Computed values

orthorhombic LuGdO3 in Pnma, #62, site: Lu
functional: r2SCAN+U ΔSCF, scaled to measurement
estimated lowest 4f→5d absorption energy of Ce³⁺: 2.55 eV

rhombohedral Y2Cs3I9 in R-3c, #167
functional: PBEsol ΔSCF, scaled to measurement
estimated lowest 4f→5d absorption energy of Ce³⁺: 3.29 eV

monoclinic Ga2CaSrLi2N4 in P2_1/c, #14, site: Sr
functional: r2SCAN+U ΔSCF, scaled to measurement
estimated lowest 4f→5d absorption energy of Ce³⁺: 2.10 eV

monoclinic Y2O3 in C2/m
functional: r2SCAN+U ΔSCF, scaled to measurement
estimated lowest 4f→5d absorption energy of Ce³⁺: 2.67 eV

SrCaSiO4 in Pnma
functional: PBEsol ΔSCF, scaled to measurement
estimated lowest 4f→5d absorption energy of Ce³⁺: 2.81 eV

trigonal Gd2O7C2 in P321, #150
functional: PBEsol ΔSCF, scaled to measurement
remark: in a strongly distorted host
estimated lowest 4f→5d absorption energy of Ce³⁺: 3.96 eV